Calculated properties

- Th8Tc3Te4S (R-3m, no. 166): r2SCAN+rVV10 E_hull 17 meV atom⁻¹, E_coh 6.19 eV per atom, total DOS at the Fermi energy 0.64 per eV per atom, band-structure Sommerfeld coefficient γ_band 24.2 mJ/(mol K²), mass density 9.64 g/cm³, ΔHf (incl. SOC) -0.939 eV per atom
- NiIr2 (P-3m1): PBEsol+DMFT Sommerfeld constant 10.224 mJ/(mol K²)
- Ac2IrHg (R-3m, no. 166): r2SCAN E_hull 0.0 meV atom⁻¹, E_coh 4.35 eV per atom, total DOS at the Fermi energy 0.82 per eV per atom, band-structure Sommerfeld coefficient γ_band 7.76 mJ/(mol K²), mass density 10.6 g/cm³, ΔHf (incl. SOC) -0.676 eV per atom
- K3BiTe3 (P213): r2SCAN+rVV10 lattice vibrational entropy at 50 K 77.0 J/(mol K), lattice vibrational entropy at 100 K 166.6 J/(mol K), lattice vibrational entropy at 200 K 277.9 J/(mol K), lattice vibrational entropy at 298 K 345.8 J/(mol K), lattice vibrational entropy at 600 K 466.9 J/(mol K), lattice vibrational entropy at 1000 K 555.8 J/(mol K)
- Zr2Fe3Si (P63/mmc): r2SCAN CV,m at 50 K 20.4 J/(mol K), CV,m at 100 K 73.2 J/(mol K), CV,m at 200 K 121.8 J/(mol K), CV,m at 298 K 135.6 J/(mol K), CV,m at 600 K 145.8 J/(mol K), CV,m at 1000 K 148.2 J/(mol K)
- CdAlSbSe (R3m, no. 160): r2SCAN+rVV10 CV,m at 50 K 37.6 J/(mol K), CV,m at 100 K 64.8 J/(mol K), CV,m at 200 K 86.4 J/(mol K), CV,m at 298 K 93.2 J/(mol K), CV,m at 600 K 98.0 J/(mol K), CV,m at 1000 K 99.2 J/(mol K)
- FeRh6B3 (Cm, no. 8): r2SCAN E_hull 40 meV atom⁻¹, E_coh 5.88 eV per atom, total DOS at the Fermi energy 0.68 per eV per atom, band-structure Sommerfeld coefficient γ_band 16.1 mJ/(mol K²), mass density 10.27 g/cm³
- Ti4NbCu3 (P4/mmm): PBEsol+DMFT Sommerfeld constant 55.776 mJ/(mol K²)
- co-substituted Ag3Sn (Zn on 7/18 Ag sites, Al on 1/6 Sn sites): r2SCAN (remark: it fails the test of stability) volume change relative to the constituent elements -1.51 %, formation energy 0.0496 eV/atom, formation energy relative to competing phases 0.073 eV/atom
- CdP2 (I4122): r2SCAN average linear CTE at 300 K 8.243 10⁻⁶/K, Grüneisen γ(300 K) 0.795, Cp at 300 K 66.27 J/(mol K), absolute entropy at 298.15 K 89.31 J/(mol K) [measured: CdP2 (P43212): heat capacity = 68.19 J/(mol K) (300 K)]
- TlRuOsO6 (Ima2, no. 46): r2SCAN E_hull 43 meV atom⁻¹, E_coh 4.78 eV per atom, total DOS at the Fermi energy 0.27 per eV per atom, band-structure Sommerfeld coefficient γ_band 5.67 mJ/(mol K²), mass density 7.63 g/cm³, ΔHf (incl. SOC) -1.041 eV per atom
- Ti2AlC (R-3m, no. 166): r2SCAN E_hull 47 meV atom⁻¹, E_coh 5.89 eV per atom, total DOS at the Fermi energy 0.31 per eV per atom, band-structure Sommerfeld coefficient γ_band 2.88 mJ/(mol K²), mass density 4.02 g/cm³ [measured: Ti2AlC (MAX phase, P63/mmc): Sommerfeld coefficient = 4.6 mJ/(mol K²) (low-temperature heat capacity); Ti2AlC (P63/mmc): density = 4.11 g/cm³ (theoretical density from lattice parameters)]
- W2RuAg (P4/mmm, no. 123): PBEsol+DMFT Sommerfeld constant 5.940 mJ/(mol K²)
- Cu2HgGeTe2S2 (Fmm2, no. 42): r2SCAN CV,m at 50 K 80.0 J/(mol K), CV,m at 100 K 137.6 J/(mol K), CV,m at 200 K 177.6 J/(mol K), CV,m at 298 K 188.8 J/(mol K), CV,m at 600 K 196.8 J/(mol K), CV,m at 1000 K 198.4 J/(mol K)
- Y3TiCo8 (R3m, no. 160), at 5 GPa: PBEsol+DMFT Sommerfeld constant 47.38 mJ/(mol K²)
- Fe2ZnAl (P4/mmm, no. 123): r2SCAN E_hull 35 meV atom⁻¹, E_coh 3.73 eV per atom, total DOS at the Fermi energy 0.47 per eV per atom, band-structure Sommerfeld coefficient γ_band 4.44 mJ/(mol K²), mass density 6.66 g/cm³